{"compound": "K2OsBr6", "space_group": "I4/mmm", "method": "DFT (r2SCAN)", "calculated energy gap [eV]": 0.3}
{"compound": "InGaTeO6", "space_group": "P312", "system": "gap: HSE06, wavelength: 1064, thickness: 500", "method": "DFT (r2SCAN)", "calculated Kane energy at the minimum direct band gap [eV]": 1.43}
{"compound": "tetragonal B2NP", "space_group": "I-42d, tetragonal", "method": "GFN1-xTB (tight binding)", "frequency of the lowest Γ-point optical mode (negative values denote imaginary frequencies) [1/cm]": 377.9}
{"compound": "trigonal MoSiC2", "space_group": "P3m1, trigonal", "system": "Nb_Mo center (site 1 of 2), substituted fraction x = 1/8", "method": "PW91", "electronic density of states near the Fermi level (within about 0.4 eV) [states/eV per atom]": 0.381}
{"compound": "PbSO4", "space_group": "P3221", "method": "DFT (r2SCAN)", "total magnetic moment per atom [μB per atom]": 0.0}
{"compound": "trigonal HfCs2F6", "space_group": "P-3m1, trigonal", "system": "gap: HSE06, wavelength: 589, thickness: 500", "method": "an independent-particle absorption spectrum (r2SCAN, shifted to HSE06's gap)", "remark": "on HSE06's gap", "optical absorption coefficient α at 589 nm [per μm]": 0.00, "maximum theoretical power conversion efficiency (PCE) of a solar absorber layer 500 nm thick [%]": 0.0, "index of refraction at 589 nm": 1.52, "birefringence value (Δn) at λ = 589 nm": 0.017, "Abbe number V_d": 88.6}
{"compound": "rhombohedral ZrHfPb2O6", "space_group": "R3m, rhombohedral", "system": "+0.5% [11-20] uniaxial strain", "method": "MACE-MPA-0 (machine-learned potential)", "ΔE vs. the undeformed cell [meV atom⁻¹]": 0.212, "uniaxial stress (+ tensile, − compressive) [GPa]": 0.890}
{"compound": "monoclinic ordered HgI1.5Br0.5", "space_group": "Cm, monoclinic", "method": "r2SCAN+rVV10", "crystal density [g cm⁻³]": 6.38, "decomposition energy (negative if stable) [meV atom⁻¹]": 5, "cohesive energy per atom [eV/atom]": 1.60}
{"compound": "CdHgSe2", "space_group": "P-4m2", "method": "HSEsol", "calculated minimum direct energy gap [eV]": 0.617}
{"compound": "monoclinic Sn2Cs2S5", "space_group": "C2/c, monoclinic", "method": "r2SCAN+rVV10", "E_f [eV/atom]": -0.9}
{"compound": "hexagonal AlAuTi", "space_group": "P63/mmc, hexagonal", "method": "r2SCAN+rVV10, for the best-conducting or the mean polarisation", "lowest plasmon energy (best-conducting or mean polarization) [eV]": 15.02}
{"compound": "α-GeTe", "method": "LAK", "remark": "doubtful: it includes the strain energy of another functional's geometry", "E_f [eV/atom]": 0.1, "observed": "formation enthalpy -0.2565 eV/atom (powder, 298 K)"}
{"compound": "3C-SiC", "space_group": "F-43m", "system": "at 15 GPa", "method": "GW (G0W0 from PBE)", "calculated minimum direct energy gap [eV]": 5.718, "observed": "SiC (cubic, F-43m) at ambient pressure: smallest direct gap 6.0 eV (300 K)"}
{"compound": "hexagonal RhBaAs", "space_group": "P63/mmc, hexagonal", "method": "DFT (r2SCAN)", "crystal density [g cm⁻³]": 6.88, "cohesive energy per atom [eV/atom]": 4.34, "density of states at the Fermi energy [per eV per atom]": 1.06}
{"compound": "tetragonal WLi4O5", "space_group": "I4, tetragonal", "method": "r2SCAN+U", "calculated energy gap [eV]": 3.8, "observed": "WLi4O5 (P-1): band gap 4.12 eV (powder, UV-Vis diffuse reflectance)"}
{"compound": "orthorhombic TlCsTe3", "space_group": "Imm2, orthorhombic", "method": "r2SCAN+rVV10", "wavenumber of the lowest optical phonon at the Γ point [1/cm]": -34, "max. Gamma-point phonon frequency (incl. LO/TO splitting) [1/cm]": 152}
{"compound": "chromatite (CrCaO4)", "method": "DFT (PBE)", "remark": "doubtful", "hole eff. mass (directional harmonic avg.) [m_e]": 4.939}
{"compound": "clinopyroxene MgGeO3", "space_group": "C2/c, monoclinic", "method": "DFT (r2SCAN)", "crystal density [g cm⁻³]": 4.43, "decomposition energy (negative if stable) [meV atom⁻¹]": -8, "cohesive energy per atom [eV/atom]": 5.17, "observed": "MgGeO3 (ilmenite, R-3): density 4.97 g/cm³"}
{"compound": "AgBi2O2I3", "space_group": "P4/nmm", "method": "r2SCAN+rVV10", "volume per atom [Å3/atom]": 26}
{"compound": "AgF2", "space_group": "C2/m", "method": "r2SCAN+rVV10", "total magnetic moment per atom [μB per atom]": 0.0}
{"compound": "monoclinic BeLiF3", "space_group": "C2/c, monoclinic", "method": "hybrid DFT (HSE06)", "calculated energy gap [eV]": 10.8}
{"compound": "tetragonal Pd2BaP4", "space_group": "I4/mmm, tetragonal", "method": "r2SCAN+rVV10", "flat-surface absorptance averaged over the solar spectrum [%]": 57, "plasmonic quality factor −ε_1/ε_2 at 633 nm": 0.00, "reflectance at 633 nm [%]": 40}
{"compound": "fluorite-type BaF2", "system": "pressurized to 7.5 GPa", "method": "DFT (PBEsol)", "frequency of the lowest Γ-point optical mode (negative values denote imaginary frequencies) [1/cm]": 234.6, "average κ_L at 300 K [W/(m·K)]": 20.88, "isotropic average of the lattice thermal conductivity tensor at 300 K in the absence of isotopic disorder [W/(m·K)]": 21.04, "observed": "BaF2 (Fm-3m) at ambient pressure: thermal conductivity 11.7 W/(m K)"}
{"compound": "H2O", "space_group": "P42nm", "method": "r2SCAN+rVV10", "crystal density [g cm⁻³]": 1.64, "cohesive energy per atom [eV/atom]": 3.57, "observed": "H2O (ice, P63/mmc): density 917.5 kg/m³ (270 K), cohesive energy 977.22 kJ/mol (270 K, enthalpy of atomisation from thermochemical data)"}